Crystal; Space group; Case; Method; Remark; Theoretical band gap [eV]; measured
LaFCl2; P63/mmc, no. 194; under biaxial strain of -1.6% in the (0001) plane; HSE12s; -; 6.2; -
TiPt4Al3; P4/mmm, no. 123; -; hybrid DFT (HSE06); -; 0.0; -
Zn3As2; P42/nmc; on the r2SCAN structure; CAM-B3LYP; -; 2.8; Zn3As2 (I41/acd): band gap 1.0 eV
ZrTiNbN3; I4mm, no. 107; -; HSE12s; -; 0.0; -
Li2LaPrO2Te2; P4mm, no. 99; -; hybrid DFT (HSE06); 4f levels left out; 2.8; -
K2SnBr4; P21212; -; hybrid DFT (HSE06); -; 3.0; -
CsCdCl2Br; P4/mmm, no. 123; -; GW (G0W0 from HSE06); -; 3.6; -
Cu5PdS4; Pmmn, no. 59; -; DFT (r2SCAN); -; 0.0; -
chalcopyrite MgSnSb2; -; -; hybrid DFT (HSE06); -; 1.0; -
AlB2N3; Imm2, no. 44; under 8 GPa pressure; DFT (r2SCAN); -; 3.7; -
Ga4Sb3As; P-43m; -; GW (G0W0 from HSE06); -; 0.7; GaAs0.25Sb0.75 (alloy, F-43m): band gap 0.68 eV (polycrystal, 300 K, optical)
Mg3Cu2Ag3; P-62m, no. 189; in the unit cell of Mg3Pd2Ag3; TPSS; -; 0.0; -
MgMoB4; Immm; -; DFT (r2SCAN); -; 0.0; -
Y6MnSn2; P-62m; (10-10) surface, 7.0 Å film; HISS; -; 0.0; -
ZnBe4Se5; R3m, no. 160; -; hybrid DFT (HSE06); -; 3.0; -
Ga3AlBSb5; Imm2, no. 44; -; HISS; -; 0.8; -
LaRh2CoGa4; R-3m, no. 166; -; HISS; -; 0.0; -
CsAgInF6; Imma; -; hybrid DFT (HSE06); -; 2.6; -
Ba3Po2Se; P-3m1, no. 164; -; hybrid DFT (HSE06); -; 2.1; -
Sr5Fe3W2O15; I4/m, no. 87; -; hybrid DFT (HSE06); -; 0.0; -
K2SnAs2; Ibam, no. 72; +1.6% uniaxial deformation along [010]; DSH; -; 1.9; -
RhTe6Br3; R-3c, no. 167; -; hybrid DFT (HSE06); -; 1.7; -
In3GaP2As2; Amm2, no. 38; +2.25% [100]/[010] shear strain; hybrid DFT (HSE06); -; 0.8; -
diaboleite (H4Pb2CuO4Cl2); -; -; DFT (r2SCAN); -; 0.9; -